Computed values

r2SCAN meta-GGA run on monazite-type CaSO4 (P21/c) finished: cell volume per atom = 12.8 Å3/atom [experiment: CaSO4 (Cmcm): volume = 12.73 Å³/atom (diffraction)]
r2SCAN meta-GGA run on PdPt2Sb (P4/mmm, tetragonal) finished: cell volume per atom = 16.5 Å3/atom
r2SCAN meta-GGA run on Ti3TaMo (C2/m) finished: cell volume per atom = 16.9 Å3/atom
r2SCAN meta-GGA run on Ag4AlZn4 (I4/mmm, tetragonal) finished: cell volume per atom = 15.5 Å3/atom
r2SCAN+rVV10 run on AsCl2GaGe2H2 (P3m1, trigonal) finished: cell volume per atom = 21.6 Å3/atom
optB88-vdW run on ClInO4Sb2 (P4/mmm, tetragonal) finished: cell volume per atom = 15.9 Å3/atom
HSE06 hybrid DFT run on Fr2Tl2IBr3 (Pm) finished: cell volume per atom = 47.1 Å3/atom
r2SCAN+D3(BJ) run on C10F8 (P21/c, monoclinic), at 0.5 GPa finished: cell volume per atom = 11.5 Å3/atom [experiment: C10F8 (P21/c) at ambient pressure: volume = 11.76 Å³/atom (100 K, diffraction)]
r2SCAN meta-GGA run on CuInSr (C2/m, monoclinic) finished: cell volume per atom = 26.0 Å3/atom
HSE06 hybrid DFT run on 10H-ZnS (P63mc) finished: cell volume per atom = 20.0 Å3/atom [experiment: volume = 19.76 Å³/atom (10-layer polytype, diffraction)]
r2SCAN+rVV10 run on AuBaGdSSe2 (Cmcm, orthorhombic) finished: cell volume per atom = 25.6 Å3/atom
r2SCAN meta-GGA run on Ba2OSn2Y2 (I4/mmm, tetragonal) finished: cell volume per atom = 30.5 Å3/atom
DFT (PBEsol) run on IrSi2Ti2 (C2/m, monoclinic) finished: cell volume per atom = 14.7 Å3/atom
r2SCAN+rVV10 run on KLuSe2 (R-3m) finished: cell volume per atom = 27.3 Å3/atom
r2SCAN meta-GGA run on Ag4AlMg (Amm2, orthorhombic) finished: cell volume per atom = 17.0 Å3/atom
DFT (PBEsol) run on HfIn2Rh2Ru (P4mm, tetragonal) finished: cell volume per atom = 16.4 Å3/atom
r2SCAN meta-GGA run on Ge2SnSr5 (I4/mcm, tetragonal) finished: cell volume per atom = 34.5 Å3/atom
r2SCAN+rVV10 run on CuIn3Se5 (P1, triclinic) finished: cell volume per atom = 26.7 Å3/atom
r2SCAN meta-GGA run on Cd2ZnBeTe4 (I-4) finished: cell volume per atom = 29.9 Å3/atom
r2SCAN meta-GGA run on In4Mg9 (I4/m, tetragonal) finished: cell volume per atom = 22.5 Å3/atom
r2SCAN+U+rVV10 run on FeC4O4·2H2O (R-3, rhombohedral) finished: cell volume per atom = 12.1 Å3/atom [experiment: volume = 12.18 Å³/atom (298 K, diffraction)]
DFT (PBEsol) run on Cr4Ru (I4/m, tetragonal), +2% biaxial strain in the (001) plane finished: cell volume per atom = 11.9 Å3/atom
r2SCAN+rVV10 run on InNbRuS5 (Pm, monoclinic) finished: cell volume per atom = 19.9 Å3/atom
MACE-MPA-0 (machine-learned potential) run on C2Sc2V (C2/c, monoclinic) finished: cell volume per atom = 13.5 Å3/atom